crystal, space group, theory, remark, result, experiment
Li₂SrTa₂O₇, "I4/mmm, tetragonal", GW (G₀W₀@r²SCAN), -, calculated direct band gap 4.78 eV; quasiparticle renormalization factor Z at the VBM 0.76; QP renormalization factor Z_CBM 0.82; calculated Eg (with SOC) 4.24 eV; calculated minimum vertical band gap in the presence of SOC 4.72 eV, "band gap = 3.9 eV (powder, diffuse reflectance); Li2SrTa2O7 (Cmcm): optical gap = 3.9 eV (roughly, at an unstated temperature, by diffuse reflectance, on a powder)"
BaMg₂Rh, "Cmcm, orthorhombic", DFT-r2SCAN, -, average net Bader charge per Ba atom 1.05 e; average net Bader charge per Mg atom 1.07 e; average net Bader charge per Rh atom -3.19 e, -
Ca₂In₆Ga, "Cmmm, orthorhombic", DFT-r2SCAN, -, average net Bader charge per Ca atom 1.30 e; average net Bader charge per In atom -0.43 e; average net Bader charge per Ga atom 0.00 e, -
Ba₂HfReN₅, "Pbcn, orthorhombic", DFT-r2SCAN, -, calculated band gap 2.11 eV, -
ZnBeF₄, "I4₁/amd, tetragonal", "a hybrid's calculation of manganese's light (HSE06 ΔSCF on r²SCAN+U's structure, scaled to measurement)", -, luminescence energy of divalent manganese 2.45 eV, -
NaCuPO₄, "P2₁2₁2₁, orthorhombic", r²SCAN and HSE06, -, longitudinal e_max 0.06 C/m²; maximum longitudinal piezoelectric strain coefficient 0.9 pC/N; largest shear component of the piezoelectric strain tensor 3.8 pC/N; unsigned hydrostatic piezo coefficient dh 0.0 pC/N; maximum g33 over all directions 14.6 mV m/N; maximum k_t² 0.0 %, -
BaLa₂Cr₂O₇, "I4/mmm, tetragonal", r²SCAN+U, -, "root mean square atomic displacement (Ba, ∥ c, 298 K) 0.065 Å; 298 K rms displacement ⟨u_⊥c²⟩^(1/2) of barium atoms 0.070 Å; root mean square atomic displacement (La, ∥ c, 298 K) 0.056 Å; 298 K rms displacement ⟨u_⊥c²⟩^(1/2) of lanthanum atoms 0.071 Å; root mean square atomic displacement (Cr, ∥ c, 298 K) 0.059 Å; 298 K rms displacement ⟨u_⊥c²⟩^(1/2) of chromium atoms 0.051 Å", -
anatase TiO₂, -, rMS-RPBEl, doubtful: it includes the strain energy of another functional's geometry, ΔEf -2.93 eV per atom, "formation enthalpy = -938.7 kJ/mol (anatase, 298 K)"
CaO (100) with a ScSi (010) overlayer, -, r²SCAN+rVV10, -, minimum interfacial distance 2.38 Å; dipole potential step across the interface 2.08 eV, -
Nb2AuSn, I4/mmm, DFT-r2SCAN, -, ħω_ph at 50% of cumulative ρ(77 K) 13 meV, -
TcTi on amorphous HfO2, -, r²SCAN with HSE06 band edges, a learned potential made the glass; doubtful, hole Schottky barrier 4.017 eV, -
YAuZn4, P-6m2, DFT-r2SCAN, -, maximum ρλ over the transport axes 16.5 ×10⁻¹⁶ Ω m², -